Computed values

Q: What does r²SCAN+SOC give for a niobium atom occupying a molybdenum lattice site (NbMo) in MoTaAs2 (P-3m1, no. 164) (1 in 9) (remark: doubtful: it includes the strain energy of another functional's geometry)?
A: The ΔE_sub is -1.1 eV.

Q: What does r²SCAN+rVV10 give for a-Hf–Zr–Sc–O (15.5 at.% Hf, 12.7 at.% Zr, 6.2 at.% Sc and 65.6 at.% O) (remark: a learned potential made the glass)?
A: The harmonic vibrational heat capacity per unit mass at 100 K is 0.140 J g⁻¹ K⁻¹, the harmonic vibrational heat capacity per unit mass at 150 K is 0.219 J g⁻¹ K⁻¹, the harmonic vibrational heat capacity per unit mass at 200 K is 0.281 J g⁻¹ K⁻¹, the harmonic vibrational heat capacity per unit mass at 250 K is 0.327 J g⁻¹ K⁻¹, the harmonic vibrational heat capacity per unit mass at room temperature is 0.360 J g⁻¹ K⁻¹ and the harmonic vibrational heat capacity per unit mass at 400 K is 0.402 J g⁻¹ K⁻¹.

Q: What does HSE06 give for MgHgCd2Te4 (R3m) (on the lattice of MgHgZn2Te4)?
A: The calculated band gap is 1.4 eV.

Task: estimate the r²SCAN with HSE06 band edges result for a niobium vacancy (VNb) in double perovskite NbDySr2O6.
Answer: 0–0 transition energy for hole capture starting from charge state -2 2.52 eV, relaxation energy E_rel (hole capture, initial charge -2) 1.60 eV, mean energy of the phonons coupled to hole capture by a centre of charge -2 18 meV, lower limit on the Huang–Rhys factor for hole capture by a center of charge -2 87.0, classical NMP hole-capture barrier (initial charge state -2) 0.13 eV and luminescence peak if a centre of charge -2 captures a hole radiatively 0.92 eV

Task: estimate the r²SCAN result for IrAgS2 (R-3m, no. 166).
Answer: ratio of bulk modulus to shear modulus 3.75, P-wave velocity VP 4.37 km/s, vt 1.94 km/s, Debye-averaged speed of sound 2.19 km/s, Debye temp. 242 K and lower limit of lattice thermal conductivity 0.63 W m-1 K-1

Q: What does r²SCAN+rVV10 give for MnSbTe4 (C2/m, no. 12)?
A: The DOS at EF with SOC is 0.48 per eV per atom.

Q: What does HSE06 give for ordered In0.5Al0.5P (P-4m2, no. 115)?
A: The calculated band gap is 2.3 eV.
In the lab, In0.5Al0.5P (alloy, F-43m) shows a smallest direct gap of 2.69 eV (film, 5 K).

Q: What does r²SCAN give for Ru2CuZn (P4mm)?
A: The reflectance at 450 nm is 66 %, the reflectance at 550 nm is 65 %, the reflectance at 633 nm is 63 % and the reflectance at 650 nm is 63 %.

Task: estimate the PBEsol result for TmCsO2 (R-3m, no. 166) (on the lattice of RbTmO2).
Answer: polycrystalline longitudinal sound velocity 4.729 km/s, polycrystalline shear wave velocity 2.482 km/s and Debye temperature from elastic constants 326.3 K

Q: What does r²SCAN give for Ba2Ni5Ge4 (C2/m)?
A: The theoretical density is 6.78 g cm⁻³, the E_compound − E_competing phases is 1 meV per atom, the E_coh is 4.36 eV/atom and the density of states at the Fermi energy is 0.61 per eV per atom.

Task: estimate the r²SCAN+rVV10 result for the 237Np Mössbauer effect in NpPdCsTe3 (P21/m, no. 11).
Answer: isomeric shift of Np referred to NpAl2 11 mm/s

Task: estimate the r²SCAN result for Ti6PdS12 (C2/m, no. 12).
Answer: elastic stiffness constant C44 52.8 GPa, elastic stiffness constant C55 34.1 GPa, elastic stiffness constant C66 21.0 GPa, elastic stiffness constant C15 -6.5 GPa, elastic stiffness constant C25 -3.4 GPa and elastic stiffness constant C35 -33.0 GPa

Task: estimate the r²SCAN result for Ga8ZnMg2 (P4/mmm, no. 123).
Answer: imaginary part of the interband dielectric function at 3 eV 8.7 and imaginary part of the interband dielectric function at 5 eV 2.0

Q: What does r²SCAN+rVV10 give for TlLaMgBr6 (P-31c)?
A: The calculated minimum direct band gap is 3.66 eV and the calculated band gap in the presence of spin-orbit coupling is 3.54 eV.

Q: What does r²SCAN give for Sn2AlNi9 (P4/mmm, no. 123)?
A: The incompressibility is 190 GPa.

Task: estimate the r²SCAN+rVV10 result for MoHf3As6 (P4/nmm, no. 129).
Answer: volume 18 Å³ per atom